First-principles data

Calculations on cubic NbCrMn$_4$ (F$\bar{4}$3m) with r2SCAN yield a Nb 4d projected DOS at the Fermi level (states/eV per Nb atom) of 0.57, a Cr 3d projected DOS at the Fermi level (states/eV per Cr atom) of 0.61 and a Mn 3d projected DOS at the Fermi level (states/eV per Mn atom) of 0.46.
With r2SCAN, we obtain for LaRh3Sn2 (P6/mmm) a Sn 5s electron count per atom (filled states) of 1.3, a Sn 5s-band center vs. E$_F$ (occupied states) of -8.28 eV, a Sn 5p electron count per atom (filled states) of 2.6 and a Sn 5p-band center vs. E$_F$ (occupied states) of -3.56 eV.
With r2SCAN, we obtain for EuTeO4 (P2) a mean Eu Bader volume of 17.0 Å3, a mean Te Bader volume of 10.7 Å3 and a mean O Bader volume of 15.5 Å3.
With SCAN, we obtain for rhombohedral ordered Cd$_{0.25}$Zn$_{0.75}$S$_{0.75}$Se$_{0.25}$ (R3m) (+1.5% shear strain between [0001] and [11-20]) a calculated direct band gap of 1.669 eV.
With r²SCAN with HSE06 band edges, we obtain for Cl on O's site in aragonite CaCO3 (Pnma) (site 4c at 0.1 0.25 0.58, in the growth that favours it most) a defect formation energy at mid-gap of 2.97 eV.
With r2SCAN, we obtain for the (01$\bar{1}$2) face of rhombohedral V$_5$Ga$_2$C$_3$ (R$\bar{3}$m) (top layer Ga, then V, V, C and VC) a WF of 4.27 eV.
With HSE06, we obtain for rhombohedral La$_2$CBr$_2$ (R$\bar{3}$m) a calculated minimum direct energy gap of 1.08 eV and a calculated energy gap including spin-orbit interaction of 1.07 eV.
With HSE06, we obtain for orthorhombic ZrSnF$_6$ (Cmme) a calculated energy band gap of 5.34 eV.
With r²SCAN+rVV10 shifted to the HSE06 gap, we obtain for BaPbIn2Br6 (R3) a photon energy at which the direct absorption coefficient reaches 1 μm⁻¹ of 2.91 eV, a calculated absorption edge offset above E$_g$ of 0.11 eV, an optical absorption coefficient for vertical transitions at a wavelength of 589 nm of 0.00 per μm and an ideal solar cell efficiency for a 0.5 μm thick absorber with direct absorption only of 5.5 %.
With r2SCAN, we obtain for orthorhombic Sr$_2$NiAg (Amm2) a volume per atom of 28.5 Å³/atom.
Calculations on LiCaUF8 (#82) (at T = 300 K) with r²SCAN+U yield a κ$_{lat}$ (a axis) of 2.0 W/(m·K), a lattice thermal conductivity along the b axis of 2.0 W/(m·K) and a lattice thermal conductivity κ$_l$ in the c direction of 1.6 W/(m·K).
With r2SCAN, we obtain for tetragonal Ca$_2$Pt$_4$Ga$_3$As (P$\bar{4}$m2) an Im ε$_{inter}$ at ħω = 0.5 eV of 55, an Im ε$_{inter}$ at ħω = 0.75 eV of 63, an Im ε$_{inter}$ at ħω = 1 eV of 53, an Im ε$_{inter}$ at ħω = 1.25 eV of 46, an Im ε$_{inter}$ at ħω = 1.5 eV of 36 and an Im ε$_{inter}$ at ħω = 2 eV of 17.
With r2SCAN, we obtain for K6CdO4 (P63mc) a ΔH$_f$ of -1.26 eV per atom.
With r²SCAN with spin–orbit coupling, we obtain for triclinic NaP$_{15}$ (P$\bar{1}$) a relaxation-time-normalized electrical conductivity of the undoped crystal along its most conductive axis at 900 K of 0.0014 ×10¹⁸ per Ω m s, a second-largest principal value of intrinsic σ/τ at 900 K of 0.00065 ×10¹⁸ per Ω m s and an intrinsic conductivity per relaxation time σ/τ at 900 K along the least conductive axis of 0.00044 ×10¹⁸ per Ω m s.
With r2SCAN, we obtain for tetragonal VMo$_5$Al$_2$ (P$\bar{4}$m2) a calculated energy band gap of 0.00 eV.
Calculations on monoclinic Li$_2$CdSiSe$_3$Te (Cm) with r2SCAN yield a lattice parameter a of 8.380 Å, a cell parameter along the b axis of 8.228 Å, a c-axis lattice parameter of 7.165 Å, a mass density of 4.236 g/cm³, a mean NN distance of 2.423 Å and a conventional unit cell angle β of 124.6 °.
With HSE06, we obtain for cubic TlAlO$_2$ (Fd$\bar{3}$m) an electronic dielectric constant of 4.52, a refractive index (RI) of 2.13, a n$_{max}$ − n$_{min}$ of 0.000, a sub-bandgap reflectance of 0.130 and an electronic polarisability of 8.24 Å³ per formula unit.
With r2SCAN, we obtain for tetragonal MgTiNi$_2$Bi$_2$ (I$\bar{4}$2d) a Mg-site V$_{zz}$ of 0.084 ×10²¹ V/m², a magnesium electric field gradient (EFG) asymmetry parameter of 0.00, a magnitude of e²qQ/h at the Mg site of 0.402 MHz, a highest NQR transition frequency for Mg of 0.121 MHz, a Ti-site V$_{zz}$ of -0.37 ×10²¹ V/m² and a titanium electric field gradient (EFG) asymmetry parameter of 0.00.
With r2SCAN, we obtain for tetragonal Nb$_5$PdAu$_4$ (P4/mmm) a colour parameter L* of 80, a CIE 1976 a* coordinate of 1, a b* coordinate in CIELAB colour space of 6 and a C* (CIELAB color) of 7.
Calculations on orthorhombic CuAu$_5$ (Amm2) with r2SCAN yield a Cu-site V$_{zz}$ of -1.11 ×10²¹ V/m², a copper electric field gradient (EFG) asymmetry parameter of 0.36, a magnitude of e²qQ/h at the Cu site of 5.88 MHz and a highest NQR transition frequency for Cu of 3.01 MHz.
With r²SCAN+rVV10 with HSE06 band edges, we obtain for Co on In's site in Ag2In2TeSe3 (C2) a (0/1-) acceptor level above the valence band of 0.41 eV and a (0/1-) acceptor level below the conduction band of 0.52 eV.
With r²SCAN+rVV10 shifted to the HSE06 gap, we obtain for orthorhombic Rb$_7$K$_5$O$_6$ (Amm2) a refractive index n$_a$ at 589 nm of 1.88, a refractive index along the b axis at 589 nm of 2.12 and a refractive index for 589 nm light polarised parallel to the c-axis of 1.94.
With r²SCAN shifted to the HSE06 gap, we obtain for orthorhombic sodium nitrite (Imm2) a refractive index n$_a$ at 589 nm of 1.37, a refractive index along the b axis at 589 nm of 1.81 and a refractive index for 589 nm light polarised parallel to the c-axis of 1.46. Measurements on it find a refractive index of 1.651 (at 589 nm, greatest principal value) and a refractive index of 1.4125 (single crystal, along c, minimum deviation).
Calculations on rhombohedral Sr$_2$Pd$_{15}$Au$_2$ (R$\bar{3}$m) with r2SCAN yield a Sr-site V$_{zz}$ of 2.10 ×10²¹ V/m², a strontium electric field gradient (EFG) asymmetry parameter of 0.00, a magnitude of e²qQ/h at the Sr site of 15.5 MHz and a highest NQR transition frequency for Sr of 2.58 MHz.
Calculations on monoclinic Ag$_6$TeS$_2$ (C2/m) with r²SCAN+rVV10 yield an Im ε$_{inter}$ at ħω = 3 eV of 7.2 and an Im ε$_{inter}$ at ħω = 5 eV of 5.6.
Calculations on Pt substituting for Cu (4-fold site) in Ba2MgCu3Sb4 (C222) (1 in 9) with r2SCAN yield a density of electronic states g(E) within roughly 0.4 eV on either side of the Fermi level of 0.230 states/eV per atom.
With r2SCAN, we obtain for orthorhombic LaScGa$_3$ (Cmcm) an average net Bader charge per La atom of 1.43 e, an average net Bader charge per Sc atom of 1.52 e and an average net Bader charge per Ga atom of -0.98 e.
Calculations on tetragonal Ga$_2$SiTe (I$\bar{4}$2d) with PBEsol, with the gap widened to HSE06's yield an electronic dielectric constant with a scissor shift to the HSE06 band gap of 12.1 and a total (electronic + ionic) dielectric constant with the gap shifted to that of HSE06 of 14.5.
With SCAN, we obtain for trigonal Sr$_2$H$_2$O$_2$ClBr (P3m1) an average electron effective mass of 0.39 m_0.
With r2SCAN, we obtain for tetragonal Pd$_2$TaAl (P4/mmm) a Pd 4d projected DOS at the Fermi level (states/eV per Pd atom) of 0.30, a Ta 5d projected DOS at the Fermi level (states/eV per Ta atom) of 1.01 and an Al 3p projected DOS at the Fermi level (states/eV per Al atom) of 0.31.
Calculations on orthorhombic HfPdZn (Cmcm) with r2SCAN yield a Hf 5d projected DOS at the Fermi level (states/eV per Hf atom) of 0.86, a Pd 4d projected DOS at the Fermi level (states/eV per Pd atom) of 0.14 and a Zn 3d projected DOS at the Fermi level (states/eV per Zn atom) of 0.010.
With r2SCAN, we obtain for tetragonal Li$_3$Zn (I4/mmm) a min. optical phonon freq. at Γ (imag. as negative) of 168.9 cm^-1.